At the HSE level, Li3Bi (P3m1) shows a calculated E_g of 0.56 eV. Measurements on Li3Bi (Fm-3m) find a band gap of 0.7 eV (thermal gap). At the r2SCAN+rVV10 level, LuAgSe₂ (R3m, no. 160) shows a calculated E_g of 1.60 eV. At the HSEsol level, zincblende gallium nitride (F4̄3m, no. 216) shows a calculated E_g of 3.00 eV. When GaN (F-43m) is measured, the band gap is 3.28 eV. According to GGA-PBE, YRh₃C (Pm3̄m, no. 221) has a calculated E_g of 0.00 eV. According to PBE+SOC, NaCl-type potassium bromide has a calculated E_g of 4.33 eV. Experimentally, KBr (Fm-3m) has a band gap of 7.5 eV. According to HSE, TiSiSe₄ (C2/m, no. 12) has a calculated E_g of 1.17 eV. At the HSE level, GaCl (Cmcm) shows a calculated E_g of 1.71 eV. According to r²SCAN, BaNiRuP₂ (I4̄m2, no. 119) has a calculated E_g of 0.00 eV. At the GW (G₀W₀@PBE) level, 4H-silicon carbide (-1% equibiaxial strain in (0001)) shows a calculated E_g of 2.99 eV. In the lab, unstrained SiC (4H, P63mc) shows a band gap of 3.3 eV (approximate). According to GGA-PBE, BaCeN2 (R-3m) has a calculated E_g of 0.34 eV. At the HSE06+D3(BJ) level, cubic boron arsenide (F4̄3m, no. 216) (+2% equibiaxial strain in (001)) shows a calculated E_g of 1.42 eV. When unstrained BAs (cubic (zinc blende), F-43m) is measured, the band gap is 1.82 eV (single crystal, 300 K, UV-visible absorption). At the HSE level, Ca₂HgP₂ (Pmmn, no. 59) shows a calculated E_g of 0.94 eV. At the r²SCAN level, Ca₃ScPd₁₂Ge₂ (P2₁/m, no. 11) shows a calculated E_g of 0.00 eV. At the HSE06@PBE level, a two-dimensional crystal of HfPtSSe₃ shows a calculated E_g of 1.21 eV. At the PBE+U level, La₄CuFe₃O₁₂ (P1̄, no. 2) shows a calculated E_g of 0.43 eV. According to HSE06@PBE, an ordered Ga₀.₅Al₀.₅N(112̄0) slab (P3m1, no. 156) (4.7-Å-thick slab) has a calculated E_g of 2.85 eV. According to GGA-PBE, Pb₃SnO₂F₄ (P2₁/m, no. 11) has a calculated E_g of 2.34 eV. According to HSE06@PBE, a two-dimensional crystal of WSeTe (+2% equibiaxial in-plane strain) has a calculated E_g of 1.55 eV. According to r2SCAN+rVV10, CsInBr₂ (Cmcm, no. 63) has a calculated E_g of 3.08 eV. At the WC level, RhPt (R-3m) (+3.38% shear strain between [0001] and [11-20]) shows a calculated E_g of 0.00 eV. At the HSE06@PBE level, Li2ICl (P4/mmm) shows a calculated E_g of 5.49 eV. According to HSEsol, RbKPdAs₂ (Cmcm, no. 63) has a calculated E_g of 1.51 eV. According to r²SCAN, glauberite sodium calcium sulfate has a calculated E_g of 6.47 eV. According to HSE, TlTeO2F (Cm) has a calculated E_g of 3.16 eV.